Cs2RbScF6 (I4/m) by r2SCAN -> energy above hull 0.0 meV/atom, cohesive energy 4.71 eV/atom, density 4.12 g/cm³
scheelite-type BaMoO$_{4}$, oxygen self-interstitial (O$_\text{i}$) by r²SCAN with HSE06 band edges -> zero phonon line (hole capture at charge -1) 3.21 eV, relaxation energy (hole capture at charge -1) 2.21 eV, emission peak if radiative (hole capture at charge -1) 1.00 eV, emission width at 300 K (hole capture at charge -1) 0.83 eV
Zr$_{4}$AsN$_{3}$ (#194) by r2SCAN -> electrons per atom (filled shells, Zr 4d) 2.6, band centre from the Fermi level (filled shells, Zr 4d) -3.66 eV, electrons per atom (filled shells, As 4s) 1.5, band centre from the Fermi level (filled shells, As 4s) -11.42 eV, electrons per atom (filled shells, As 4p) 3.7, band centre from the Fermi level (filled shells, As 4p) -3.36 eV
Ag$_{4}$Cl$_{3}$F (#59) by r2SCAN -> volume 21 Å³ per atom
BaV3O8 (P-1) by r²SCAN+U -> rms displacement along one axis at 0 K (Ba) 0.045 Å, rms displacement along one axis at 0 K (V) 0.041 Å, rms displacement along one axis at 0 K (O) 0.062 Å
LaCo$_{2}$BC (#63) by r2SCAN -> states at the Fermi level per eV per atom of its element (La 5d) 0.33, states at the Fermi level per eV per atom of its element (La 4f) 0.062, states at the Fermi level per eV per atom of its element (Co 3d) 0.95, states at the Fermi level per eV per atom of its element (B 2p) 0.29, states at the Fermi level per eV per atom of its element (C 2p) 0.24
Ag2CdSiTe3S (Cm) by r²SCAN+rVV10 shifted to the HSE06 gap -> refractive index at 589 nm (along a) 3.08, refractive index at 589 nm (along b) 3.25, refractive index at 589 nm (perpendicular to the ab plane) 3.33
KNbO3 (Amm2), Zr substituting for Nb, 1 in 8 by WC (remark: doubtful) -> net spin moment of the cell 0.419 μB, largest spin moment on one atom 0.033 μB
La2Co5Zn12 (R-3m) by r2SCAN -> magnetic moment 0.4 μB per atom
ThOs$_{2}$P$_{2}$(201) (#129) by r2SCAN -> work function 4.3 eV
YNiC2 (Amm2) by r2SCAN -> transverse speed of sound in a polycrystal 4.190 km/s, elastic Debye temperature 602.3 K; vs experiment: YNiC2 (Cm): Debye temperature 582 K (calorimetric, relaxation calorimetry)
ZrOS (P213), electrons by r²SCAN with spin–orbit coupling -> highest power factor over relaxation time (300 K) 19 ×10¹⁰ W/(m K² s), highest power factor over relaxation time (600 K) 42 ×10¹⁰ W/(m K² s), highest power factor over relaxation time (900 K) 58 ×10¹⁰ W/(m K² s)